Calculated properties

Q: What does PBEsol give for NiRu (P-3m1)?
A: The lattice constant a is 2.634 Å, the lattice constant c is 8.046 Å, the density is 10.97 g/cm³ and the mean distance to the nearest neighbour is 2.492 Å.

Experimentally, MgSe (cubic) at ambient pressure has a density of 4.2 g/cm³. Experimentally, MgSe (hexagonal, P63mc) at ambient pressure has a = 4.145, c = 6.723 Å.
Task: estimate the PBEsol result for B4 magnesium selenide (at 1.5 GPa).
Answer: lattice constant a 4.181 Å, lattice constant c 6.706 Å, density 3.378 g/cm³, mean distance to the nearest neighbour 2.544 Å, shortest distance from Se to its first shell of neighbours 2.544 Å and longest distance from Se to its first shell of neighbours 2.551 Å

Experiment gives CaB6 (Pm-3m) a = 4.145 Å (cubic) and a density of 2.43 g/cm³ (288 K).
Q: What does PBEsol give for CaB6 (calcium hexaboride) (Pm-3m)?
A: The lattice constant a is 4.127 Å, the density is 2.478 g/cm³ and the mean distance to the nearest neighbour is 1.858 Å.

Q: What does PBE give for W replacing Ti in CrTi2N3 (P-3m1) (doped with 25% tungsten)?
A: The lattice constant a is 2.992 Å, the lattice constant c is 7.317 Å, the mean distance from the doped site to its 6 nearest neighbours is 2.175 Å and the change in volume per atom is 1.394 %.

Task: estimate the PBEsol result for SnGeSi2O8 (Imm2).
Answer: lattice constant a 6.164 Å, lattice constant b 6.316 Å and lattice constant c 5.748 Å

As measured, unstrained GaN (P63mc) has a density of 6.095 g/cm³. As measured, unstrained GaN (wurtzite, P63mc) has a = 3.19, c = 5.19 Å (300 K).
Task: estimate the PBEsol result for hexagonal gallium nitride ((11-20) plane strained biaxially by -1.6%).
Answer: lattice constant a 3.154 Å, lattice constant c 5.103 Å, density 6.243 g/cm³, mean distance to the nearest neighbour 1.930 Å, shortest distance from N to its first shell of neighbours 1.930 Å and longest distance from N to its first shell of neighbours 1.937 Å

In experiments on TaN (P-6m2) at ambient pressure, a = 2.938, c = 2.883 Å (diffraction). In experiments on TaN (hexagonal) at ambient pressure, the density is 13.7 g/cm³ (298 K).
Q: What does r2SCAN give for WC-type tantalum nitride (at 3 GPa)?
A: The lattice constant a is 2.928 Å, the lattice constant c is 2.878 Å, the density is 15.16 g/cm³, the mean distance to the nearest neighbour is 2.220 Å, the shortest distance from Ta to its first shell of neighbours is 2.220 Å and the longest distance from Ta to its first shell of neighbours is 2.220 Å.

Task: estimate the PBE+U result for V2SrK2O7 (I4/mmm).
Answer: lattice constant a 3.858 Å and lattice constant c 21.39 Å

Q: What does r2SCAN give for S replacing C in Re2C (P6_3/mmc) (sublattice concentration 1/8)?
A: The lattice constant a is 2.877 Å, the lattice constant c is 9.899 Å, the mean distance from the doped site to its 6 nearest neighbours is 2.263 Å and the change in volume per atom is 2.738 %.

Task: estimate the PBEsol result for AlBP2 (R3m) (uniaxial strain ε = -2% along [11-20]).
Answer: lattice constant a 3.501 Å, lattice constant c 17.93 Å, density 2.644 g/cm³, mean distance to the nearest neighbour 2.069 Å, shortest distance from B to its first shell of neighbours 1.966 Å and longest distance from B to its first shell of neighbours 2.121 Å

When CdAs2O6 (P-31m) is measured, a = 4.827, c = 4.866 Å (293 K, diffraction).
Q: What does PBEsol give for CdAs2O6 (cadmium metaarsenate) (P-31m)?
A: The lattice constant a is 4.880 Å, the lattice constant c is 4.889 Å, the density is 5.900 g/cm³ and the mean distance to the nearest neighbour is 1.902 Å.

In experiments on Tl (hcp, P63/mmc) at ambient pressure, a = 3.46, c = 5.52 Å (298 K). In experiments on Tl (α, hexagonal, P63/mmc) at ambient pressure, the density is 11.85 g/cm³ (293 K).
Task: estimate the r2SCAN result for hcp thallium (at 0.5 GPa).
Answer: lattice constant a 3.549 Å, lattice constant c 5.459 Å, density 11.40 g/cm³, mean distance to the nearest neighbour 3.413 Å, shortest distance from Tl to its first shell of neighbours 3.413 Å and longest distance from Tl to its first shell of neighbours 3.549 Å